First-principles data

tetragonal SrGaN in P4/nmm, no. 129, under uniaxial strain of -3% in the [100] direction by mBEEF -> average volume per atom 18.8 Å³ per atom
tetragonal CdZn2BeTe4 in I-42m, no. 121 by HSE06 -> theoretical band gap 2.51 eV
zincblende gallium(III) arsenide, defect pair of Sn substituting for Ga and Zn substituting for Ga by r²SCAN -> binding energy of the complex (Sn_Ga^{+} + Zn_Ga^{-} ⇌ (Sn_Ga–Zn_Ga)^{0}, positive if bound) 0.29 eV
Cs2RbBi2Ta3O12 in Cm by r²SCAN+rVV10 -> average volume per atom 19.8 Å³ per atom
NbMoCN in P-6m2 by r²SCAN -> E_form -0.49 eV per atom
tetragonal Ni2AlSi in P4/mmm, no. 123 by r²SCAN -> reflectance (λ = 450 nm) 52 %, reflectance (λ = 550 nm) 52 %, reflectance (λ = 633 nm) 52 %, reflectance (λ = 650 nm) 52 %
cubic Cu6GeSi in Fm-3m, no. 225 by anisotropic Eliashberg theory in r²SCAN -> anisotropic Eliashberg T_c (r2SCAN) 0.0 K
monoclinic silicon(IV) selenide in P21/c, no. 14 by r²SCAN+rVV10 -> maximum phonon frequency 499 cm⁻¹, highest longitudinal-optic mode frequency at the Brillouin zone centre 495 cm⁻¹, mean vibrational frequency 219 cm⁻¹, Debye temperature from the mean phonon frequency 420 K, maximum phonon gap width Δω_max 106 cm⁻¹, E_ZPE 40.7 meV/atom
tetragonal Rh3Cu in P4/mmm, no. 123 by MS0 -> E_form 0.04 eV per atom
orthorhombic PbAl2Se2S2 in Cccm, no. 66 by r²SCAN+rVV10 -> effective electron mass in the c direction 0.41 mₑ, electron effective mass along the b axis 0.46 mₑ, electron mass parallel to the a-axis 3.3 mₑ
WMoS4 in P-6m2 by r²SCAN+rVV10 -> theoretical band gap 0.99 eV [lab value: WMoS4 (alloy, P63/mmc): band gap 1.4 eV (photoluminescence at ambient conditions)]
orthorhombic C4H10N2O4 in Pccn, no. 56, +2% (010) biaxial strain, out-of-plane dimension fixed by HISS -> theoretical minimum direct energy gap 7.920 eV
In3GaN4 in P-4m2 by HISS -> theoretical largest gap near E_F 1.563 eV, theoretical highest occupied to lowest unoccupied eigenvalue gap 1.563 eV
tetragonal ThCuPO in P4/nmm, no. 129 by r²SCAN with spin–orbit coupling (remark: The undoped crystal's own electrons and holes change the coefficient by 10 μV/K or more up to 10²⁰ per cm³ at 300 K, up to 10²⁰ at 600 K and up to 10²⁰ at 900 K, and the second set's often at heavier doping and lower temperature too. Those values, of which some even have their sign reversed, hang on the overlap, and on giving electrons and holes the same relaxation time. r2SCAN can close a real gap) -> conductivity-to-relaxation-time ratio (undoped, a direction, 300 K) 11 ×10¹⁸ per Ω m s, conductivity-to-relaxation-time ratio (undoped, a direction, 600 K) 15 ×10¹⁸ per Ω m s, conductivity-to-relaxation-time ratio (undoped, a direction, 900 K) 20 ×10¹⁸ per Ω m s, undoped electrical conductivity over relaxation time along the c axis at 300 K 1.9 ×10¹⁸ per Ω m s, undoped electrical conductivity over relaxation time along the c axis at 600 K 2.5 ×10¹⁸ per Ω m s, undoped electrical conductivity over relaxation time along the c axis at 900 K 3.0 ×10¹⁸ per Ω m s
Bi2MnF12 in P1 by r²SCAN+U -> m_e* 3.40 mₑ
orthorhombic Cu(AsF6)F in Imma, no. 74 by r²SCAN -> √⟨u²⟩ per Cartesian component for Cu at 0 K 0.046 Å, √⟨u²⟩ per Cartesian component for As at 0 K 0.045 Å, √⟨u²⟩ per Cartesian component for F at 0 K 0.072 Å
orthorhombic Ag3Zn4In in Pmma, no. 51 by r²SCAN -> average volume per atom 16.4 Å³ per atom
monoclinic CuAs2O6 in C2/m, no. 12, at T = 600 K by r²SCAN -> phonon thermal conductivity (κ_ph) 7.1 W/(m·K), monoisotopic lattice thermal conductivity 7.1 W/(m·K), lattice thermal conductivity κ_L for 100 nm grains 5.6 W/(m·K), lattice contribution to the thermal diffusivity 1.9 mm²/s, volumetric heat capacity at constant volume 3.75 MJ/(m³ K), heat-capacity-weighted anharmonic linewidth-to-frequency ratio in percent 2.6
(110)-oriented tetragonal MgZr2Au3 surface in P4/mmm, no. 123, 8.7 Å thick film by HSE06 -> vacuum work function 3.87 eV
monoclinic Co3Fe(PO4)4 in Pm, no. 6 by r²SCAN+U -> E_form -1.97 eV per atom
rhombohedral LaCu4P2 in R-3m, no. 166 by r²SCAN -> ε_2 at 0.5 eV excluding the intraband (Drude) term 0.50, ε_2 at 0.75 eV excluding the intraband (Drude) term 6.5, ε_2 at 1 eV excluding the intraband (Drude) term 9.6, ε_2 at 1.25 eV excluding the intraband (Drude) term 14, ε_2 at 1.5 eV excluding the intraband (Drude) term 19, ε_2 at 2 eV excluding the intraband (Drude) term 19
Ta3B2P in P63/mmc by r²SCAN -> ε_2 at 3 eV excluding the intraband (Drude) term 17, ε_2 at 5 eV excluding the intraband (Drude) term 11
2H-gallium(III) phosphide, sheared by +4.5% between the [1-100] and [0001] axes by HSE06 -> theoretical minimum direct energy gap 2.094 eV, hole effective mass (harmonic mean over directions) 0.288 mₑ, strain energy per atom 6.020 meV/atom, shear stress component 2.105 GPa [lab value: GaP (P63mc): band gap 2.19 eV (nanostructure, film, 10 K, photoluminescence excitation); unstrained GaP (zincblende, F-43m): hole mass 0.5 m_e (300 K)]
orthorhombic Cd3SeS2 in Fdd2, no. 43, F substituting for S, 8a (0, 0, 0.63) by r²SCAN+rVV10 with HSE06 band edges (remark: further charges may be stable) -> transition level ε(+/-) measured from the VBM 1.82 eV, transition level ε(+/-) measured down from the CBM 0.07 eV
orthorhombic SrN6 in Fddd, no. 70, P = 7.5 GPa by PBEsol -> wavenumber of the lowest-lying optical phonon at the Brillouin zone centre (negative if imaginary) -65.18 cm⁻¹
cubic MgZn3Se4 in P-43m, no. 215, vacancy on the Zn sublattice, at the allowed chemical potentials that minimize its formation energy by r²SCAN with HSE06 band edges -> defect formation energy at mid-gap 1.38 eV
(111)-oriented cubic Mn2RuSi surface in F-43m, no. 216, top layer Mn, then Ru by r²SCAN -> vacuum work function 3.72 eV
tetragonal aluminium tantalate in I41md, no. 109, Ti substituting for Ta by r²SCAN with HSE06 band edges (remark: further charges may be stable) -> emission linewidth at 300 K for electron capture by the 0 charge state 0.77 eV
Ca4Ni5Te3O18 in C2/c by r²SCAN+U -> E above hull 78 meV/atom, theoretical density 5.11 g cm⁻³, ΔH_f (incl. SOC) -1.830 eV per atom
Co2NiPd in P21/m by PBEsol -> net magnetization 1.11 μ_B/atom
ScAlTe in P4/nmm by r²SCAN -> theoretical density 4.79 g cm⁻³, energy relative to competing phases 307 meV/atom, energy of cohesion 4.00 eV per atom, N(E_F) 0.60 per eV per atom
monoclinic Cs4Pb4I3Cl9 in Pm, no. 6, (100)-plane biaxial strain: +3% by r²SCAN -> longest center-to-vertex distance in the Pb coordination polyhedron 3.466 Å, strain along the (100) plane normal -3.075 %